Simulation summary

| Compound | Space group | expt. | Functional | Result |
|---|---|---|---|---|
| intermetallic La$_{4}$CoAg | C2/c | - | DFT-r2SCAN | magnetic Curie temperature 156 K; magnetic transition temperature (MFA) 250 K; Θ$_{CW}$ 250 K; bandwidth of the spin-wave dispersion 275 meV |
| rubidium scandium chromium selenide (Rb$_{3}$ScCr$_{2}$Se$_{6}$) | C2/m | - | r2SCAN+rVV10 | magnetic Curie temperature 43 K; magnetic transition temperature (MFA) 144 K; Θ$_{CW}$ 144 K; bandwidth of the spin-wave dispersion 46 meV |
| intermetallic Y$_{4}$CuBi | P2$_{1}$/m | - | DFT-r2SCAN | magnetic Curie temperature 113 K; magnetic transition temperature (MFA) 148 K; Θ$_{CW}$ 145 K; bandwidth of the spin-wave dispersion 187 meV |
| Cr1 F1 O1 | Cmcm | - | r2SCAN+U+rVV10 | magnetic Curie temperature 75 K; magnetic transition temperature (MFA) 138 K; Θ$_{CW}$ 138 K; bandwidth of the spin-wave dispersion 39 meV |
| La2MgIrO6 | P21/c | Curie-Weiss temperature -19 K (from the magnetic susceptibility, on a polycrystal) | DFT-r2SCAN | magnetic Curie temperature 24 K; magnetic transition temperature (MFA) 31 K; Θ$_{CW}$ 31 K; bandwidth of the spin-wave dispersion 27 meV; spin-wave stiffness 77 meV Å²; exchange stiffness 0.25 pJ/m |
| magnesium vanadium phosphide (MgV$_{6}$P$_{4}$) | P$\bar{6}$m2 | - | DFT-r2SCAN | magnetic Curie temperature 457 K; magnetic transition temperature (MFA) 760 K; Θ$_{CW}$ -121 K; bandwidth of the spin-wave dispersion 506 meV |
| scandium gallium silicide (Sc$_{8}$Ga$_{2}$Si) | C2/m | - | DFT-r2SCAN | magnetic Curie temperature 86 K; magnetic transition temperature (MFA) 184 K; Θ$_{CW}$ 184 K; bandwidth of the spin-wave dispersion 159 meV |
| Ca2 Cr1 O6 Sb1 | P2$_{1}$/c | - | r2SCAN+U | magnetic Curie temperature 18 K; magnetic transition temperature (MFA) 22 K; Θ$_{CW}$ 22 K; bandwidth of the spin-wave dispersion 5.4 meV; spin-wave stiffness 19 meV Å²; exchange stiffness 0.19 pJ/m |
| barium platinum indium oxide (Ba$_{2}$PtInO$_{6}$) | R$\bar{3}$m | - | DFT-r2SCAN | magnetic Curie temperature 148 K; magnetic transition temperature (MFA) 203 K; Θ$_{CW}$ 200 K; bandwidth of the spin-wave dispersion 144 meV |
| strontium zirconium ruthenium oxide (SrZrRuO$_{6}$) | P$\bar{3}$1c | - | DFT-r2SCAN | magnetic Curie temperature 202 K; magnetic transition temperature (MFA) 260 K; Θ$_{CW}$ 260 K; bandwidth of the spin-wave dispersion 92 meV |
| rubidium potassium fluoride (Rb$_{2}$K$_{2}$F$_{5}$) | Cmce | - | DFT-r2SCAN | magnetic Curie temperature 16 K; magnetic transition temperature (MFA) 195 K; Θ$_{CW}$ 195 K; bandwidth of the spin-wave dispersion 794 meV |
| Ge1 Li1 Ni1 O4 | Imma | - | r2SCAN+U | magnetic Curie temperature 50 K; magnetic transition temperature (MFA) 63 K; Θ$_{CW}$ 63 K; bandwidth of the spin-wave dispersion 61 meV; spin-wave stiffness 141 meV Å²; exchange stiffness 0.84 pJ/m |
| lithium manganese iron fluoride (LiMnFeF$_{6}$) | P321 | Curie temperature 112.7 K (β, ferrimagnet; ordering of 2d sublattice, 1a Fe unsplit to 4.2 K, Mössbauer spectroscopy) | r2SCAN+U | magnetic Curie temperature 162 K; magnetic transition temperature (MFA) 258 K; Θ$_{CW}$ -236 K |
| intermetallic Y$_{5}$Sc$_{4}$ | Fmmm | - | DFT-r2SCAN | magnetic Curie temperature 535 K; magnetic transition temperature (MFA) 743 K; Θ$_{CW}$ 742 K; bandwidth of the spin-wave dispersion 1220 meV |
| scandium cobalt germanide (ScCo$_{4}$Ge$_{2}$) | P4$_{2}$/mnm | - | DFT-r2SCAN | magnetic Curie temperature 840 K; magnetic transition temperature (MFA) 1300 K; Θ$_{CW}$ 1300 K; bandwidth of the spin-wave dispersion 767 meV |
| sodium lithium molybdenum bromide (NaLiMoBr$_{6}$) | P$\bar{3}$1c | - | r2SCAN+U+rVV10 | magnetic Curie temperature 35 K; magnetic transition temperature (MFA) 45 K; Θ$_{CW}$ 45 K; bandwidth of the spin-wave dispersion 16 meV; spin-wave stiffness 93 meV Å²; exchange stiffness 0.30 pJ/m |
| Sc3FePd2 | P4/mmm | - | DFT-r2SCAN | magnetic Curie temperature 726 K; magnetic transition temperature (MFA) 1030 K; Θ$_{CW}$ 1030 K |